First-principles data

Task: estimate the HSE06+D3 result for TiSnBr6 (C2/m).
Answer: bulk modulus 15 GPa

Q: What does r²SCAN give for Co7Fe (P4/mmm)?
A: The bulk modulus is 207 GPa.

Task: estimate the r²SCAN+U result for CsU2O6 (Imma).
Answer: bulk modulus 76 GPa

Q: What does BLYP give for ordered Mg0.25Zn0.75Se (P-4m2) (using the CdZn3Se4 cell parameters)?
A: The bulk modulus is 43 GPa.

Task: estimate the r²SCAN result for YScAg2Ge2 (P3m1).
Answer: bulk modulus 92 GPa

Task: estimate the EAM (force field) result for Al10Co2NiTi (I4/mmm) (remark: doubtful: it relaxed to a cell whose proportions differ from the given one's by over 8%).
Answer: bulk modulus 87 GPa

Q: What does SevenNet-0 (machine-learned potential) give for Ba2SrCaP2O (Cmme)?
A: The bulk modulus is 49 GPa.

Task: estimate the r²SCAN result for HgPdP2O7 (C2/c).
Answer: bulk modulus 43 GPa

Task: estimate the r²SCAN result for AlSc7 (Fm-3m).
Answer: bulk modulus 59 GPa

Q: What does r²SCAN+rVV10 give for Mg3Sb2 (C2/m)?
A: The bulk modulus is 42 GPa.
Experiment gives Mg3Sb2 (trigonal CaAl2Si2-type, P-3m1) a bulk modulus of 38 GPa (300 K, equation of state fit to powder XRD).

Task: estimate the PET-OMAD-S (machine-learned potential) result for NiAs-type BaO.
Answer: bulk modulus 71 GPa
In the lab, BaO (halite, Fm-3m) shows a bulk modulus of 66.2 GPa (298 K, isothermal, K' fixed at 5.7).

Q: What does r²SCAN give for Zn4HfMg3 (I4/mmm)?
A: The bulk modulus is 70 GPa.

Q: What does r²SCAN+rVV10 give for C8H32N4O16P4 (P-1)?
A: The bulk modulus is 18 GPa.

Q: What does r²SCAN give for ordered Hf0.75Zr0.25N (P6_3/mmc)?
A: The bulk modulus is 272 GPa.

Q: What does PBEsol give for CsKCdO2 (C2/m)?
A: The bulk modulus is 35 GPa.

Q: What does r²SCAN give for cubic double perovskite WCdSr2O6?
A: The bulk modulus is 141 GPa.

Task: estimate the r²SCAN result for SrCa2Si3O9 (P-1).
Answer: bulk modulus 84 GPa

Q: What does r²SCAN give for GaNi3Y2Si4 (P-4m2)?
A: The bulk modulus is 138 GPa.

Q: What does PBEsol give for Zn3BeS4 (I-42m)?
A: The bulk modulus is 84 GPa.

Task: estimate the PBEsol result for AlAg4Ca5 (P4/mmm).
Answer: bulk modulus 42 GPa

Task: estimate the r²SCAN result for NiAcC2 (P4/nmm).
Answer: bulk modulus 129 GPa

Task: estimate the r²SCAN result for ZnW2Nb4Ti (P4mm).
Answer: bulk modulus 183 GPa

Q: What does r²SCAN give for A15 OsNb3 (Pm-3n)?
A: The bulk modulus is 237 GPa.

Q: What does r²SCAN give for Zr2BC (Cmcm)?
A: The bulk modulus is 200 GPa.